Laboratory data

| compound | cell volume V [Å³], measured |
|---|---|
| Sc2Te3O9 (P21/c, 56 atoms per cell, 298 K, diffraction) | 838.4 |
| Er3Ga5O12 (garnet, Ia-3d, 160 atoms per cell) | 1841 |